First-principles data

Calculations on Cs3ZnNO3I4 (space group No. 62) with r2SCAN with spin–orbit coupling yield a r2SCAN band gap with spin-orbit coupling of 3.36 eV.

With r2SCAN with spin–orbit coupling, we obtain for CeBaN2 (space group No. 194) a r2SCAN band gap with spin-orbit coupling of 0.94 eV.

With r2SCAN with spin–orbit coupling, we obtain for Na2YSbTe4 (space group P2/m) a r2SCAN band gap with spin-orbit coupling of 1.14 eV.

With r2SCAN with spin–orbit coupling, we obtain for Cs6PbCl8 (space group R-3) a r2SCAN band gap with spin-orbit coupling of 4.04 eV.

With r2SCAN with spin–orbit coupling, we obtain for NaBaBi (space group P-62m) a r2SCAN band gap with spin-orbit coupling of 0.55 eV.

With r2SCAN with spin–orbit coupling, we obtain for Bi2LaK3S6 (space group No. 12) a r2SCAN band gap with spin-orbit coupling of 2.04 eV.

With r2SCAN with spin–orbit coupling, we obtain for Cs2NaAlBi2 (space group Ibam) a r2SCAN band gap with spin-orbit coupling of 0.60 eV.

Calculations on BiSr2F (space group No. 64) with r2SCAN with spin–orbit coupling yield a r2SCAN band gap with spin-orbit coupling of 0.55 eV.

With r2SCAN with spin–orbit coupling, we obtain for MoZnO4 (space group No. 12) a r2SCAN band gap with spin-orbit coupling of 3.82 eV. In experiments on MoZnO4 (P2/c), the band gap is 3.17 eV (powder, diffuse reflectance).

Calculations on W3ZrRb2O12 (space group No. 5) with r2SCAN with spin–orbit coupling yield a r2SCAN band gap with spin-orbit coupling of 3.32 eV.

With r2SCAN with spin–orbit coupling, we obtain for C4H2CsN3O4 (space group P21/c) a r2SCAN band gap with spin-orbit coupling of 3.71 eV.

Calculations on HgCuAgSiS4 (space group No. 82) with r2SCAN with spin–orbit coupling yield a r2SCAN band gap with spin-orbit coupling of 0.59 eV.